Experimental results

compound & method & volume of the unit cell [Å³] \\
\hline
GdRh3C (cubic perovskite, Pm-3m, Z = 1, 300 K, powder XRD) & experiment & 71.07 \\